Crystal, Case, Functional, Average volume per atom [Å3/atom], observed
ceria (cerium(IV) oxide), (001) plane strained biaxially by +2%, PET-OMat-S+D3(BJ) (machine-learned potential), 13.7, "unstrained CeO2 (Fm-3m): volume 13.18 Å³/atom (298 K, diffraction)"